compound, source, unit-cell volume [Å³]
"FeSe2 (pyrite, Pa-3, Z = 4, single crystal, FeSe2-x, x from 0 to 0.05, high-pressure synthesis)", lab-measured, 193.7
"NaPH7O6 (C2/c, 120 atoms per cell, diffraction)", lab-measured, 1126
"Rb3Cr2Br9 (P63/mmc, Z = 2)", lab-measured, 863.1
"BPO4 (quartz type, P3121, 18 atoms per cell, single crystal, rotating crystal and Weissenberg)", lab-measured, 171.8
"K2IrCl6 (Fm-3m, Z = 4, X-ray diffraction)", lab-measured, 930.3
"TmAu2 (MoSi2 type, I4/mmm, 6 atoms per cell)", lab-measured, 118.4
"CaPdF4 (KBrF4 type, I4/mcm, 24 atoms per cell)", lab-measured, 322.2
"Mn2InSbO6 (alloy, R3, hexagonal axes, 30 atoms per cell, laboratory powder X-ray diffraction)", lab-measured, 356.2
"H3C2S2O (P-1, 32 atoms per cell, 123 K, diffraction)", lab-measured, 420.7
"Ba3YbB3O9 (P63cm, Z = 6, diffraction)", lab-measured, 1341
"Ca2BiAsO6 (Cmc21, Z = 4, diffraction)", lab-measured, 589.9
"SnSe (halite, Fm-3m, Z = 4, 298 K)", lab-measured, 218.2
"C8H7NS (P21, 34 atoms per cell, 150 K, diffraction)", lab-measured, 377.9
"CsHoSiS4 (P212121, Z = 4, diffraction)", lab-measured, 744.3
"SiO2 (α cristobalite, P41212, 12 atoms per cell)", lab-measured, 170.9
"PrSn3 (L1_2, Pm-3m, 4 atoms per cell)", lab-measured, 103.8
"CaF2 (Fm-3m, Z = 4)", lab-measured, 162
"NaBr (rock-salt, Fm-3m, Z = 4, 298 K)", lab-measured, 212.8
"Pr2Co3Ge5 (orthorhombic U2Co3Si5 type, Ibam, 40 atoms per cell, powder X-ray diffraction)", lab-measured, 685.7
"Pu2Co (Fe2P (C22) type, P-62m, 9 atoms per cell, Pu-rich limit)", lab-measured, 191.9
"KO2 (tetragonal, I4/mmm, Z = 2)", lab-measured, 109
"Na2Ti2Sb2O (anti-K2NiF4 type, I4/mmm, Z = 2, 150 K, powder neutron diffraction)", lab-measured, 286.5
"Fe2CoO4 (spinel, Fd-3m, Z = 8)", lab-measured, 585.7
"Al4C3 (D7_1, R-3m, hexagonal axes, Z = 3)", lab-measured, 239.3
"Ca (β, hcp, P63/mmc, 2 atoms per cell)", lab-measured, 89.44
"ThCl4 (tetragonal, I41/amd, 20 atoms per cell)", lab-measured, 539.4
"BaNa2V2CuO8 (C2/c, 56 atoms per cell, diffraction)", lab-measured, 752.9
"CaH2C6SO4 (Pbcm, 56 atoms per cell, 293 K, diffraction)", lab-measured, 667.4
"TmAs (NaCl structure, Fm-3m, 8 atoms per cell)", lab-measured, 187
"InAs (zincblende, F-43m, 8 atoms per cell, ambient conditions)", lab-measured, 222.4
"Y2C3 (body-centred cubic, I-43d, Z = 8)", lab-measured, 556.8
"HoIn5Co (P4/mmm, 7 atoms per cell, diffraction)", lab-measured, 153.2